DFT results

Ga$_2$MgSiN$_4$ [I$\bar{4}$2m], at 6 GPa by r2SCAN+D3(BJ) → average volume per atom 10.5 Å³ per atom
Al$_2$Cu$_4$TiSc [P4/mmm] by optB88-vdW → average volume per atom 14.2 Å³ per atom
ScAg2Bi [P4/mmm] by r²SCAN → average volume per atom 21.2 Å³ per atom
Y$_2$AsTe [R$\bar{3}$m] by GGA-PBEsol → average volume per atom 25.9 Å³ per atom
Cu$_2$NiPt [Pmm2] by PET-OMat-S (machine-learned potential) → average volume per atom 12.6 Å³ per atom
TiIr4Cu [F-43m] by r²SCAN → average volume per atom 15.5 Å³ per atom
K2TlFeO4 [I-4] by GGA-PBEsol (remark: not the ground state) → average volume per atom 17.2 Å³ per atom
NiAs-type NbS, -3% uniaxial strain along [1-100] by HSE12 → average volume per atom 15.0 Å³ per atom [measured: unstrained NbS (P63/mmc): volume = 15.42 Å³/atom (diffraction)]
KCo2Ge2 [I4/mmm] by r²SCAN → average volume per atom 19.4 Å³ per atom
Y(SeO3)Br [Pnma] by r²SCAN → average volume per atom 19.4 Å³ per atom
Ra$_3$Ge$_2$Si$_2$Se [Ima2] by r2SCAN+rVV10 → average volume per atom 33.0 Å³ per atom
LaSrRbBr$_6$ [P$\bar{3}$1c] by r2SCAN+rVV10 → average volume per atom 40.6 Å³ per atom
Hf$_3$Te$_2$ [I4/mmm] by r2SCAN+rVV10 → average volume per atom 24.8 Å³ per atom
Mo$_5$Nb$_2$W [I4/mmm] by PET-OMAD-S (machine-learned potential) → average volume per atom 15.8 Å³ per atom
MoZr$_2$Mg [P4/mmm] by r²SCAN → average volume per atom 20.6 Å³ per atom
GaNiZr$_4$N$_2$ [P$\bar{6}$m2], -0.75% biaxial strain in the (0001) plane by SOGGA → average volume per atom 14.9 Å³ per atom
Ag$_4$TiMg$_3$ [P4/mmm] by r2SCAN+D3(BJ)-ATM → average volume per atom 17.5 Å³ per atom
rhombohedral K4P2Zn [R-3m] by LAK → average volume per atom 34.1 Å³ per atom [measured: volume = 34.53 Å³/atom (diffraction)]
MnCoGe [P63/mmc], -0.75% uniaxial strain along [11-20] by GGA-PBEsol → average volume per atom 11.7 Å³ per atom
Al$_3$ZnAu$_4$Sr$_2$ [P$\bar{4}$m2] by r²SCAN → average volume per atom 21.3 Å³ per atom
BiU$_2$N$_2$ [I4/mmm], +1.6% biaxial strain in the (001) plane by GGA-PBEsol → average volume per atom 18.6 Å³ per atom [measured: unstrained BiU2N2 (I4/mmm): volume = 19.37 Å³/atom (diffraction)]
NiAsSe [P2$_1$3] by r2SCAN+rVV10 → average volume per atom 16.4 Å³ per atom [measured: volume = 16.66 Å³/atom (diffraction)]
MoW$_2$V [Fm$\bar{3}$m] by r²SCAN → average volume per atom 15.1 Å³ per atom
Mg$_5$B$_3$O$_9$F [Pnma] by r²SCAN → average volume per atom 9.4 Å³ per atom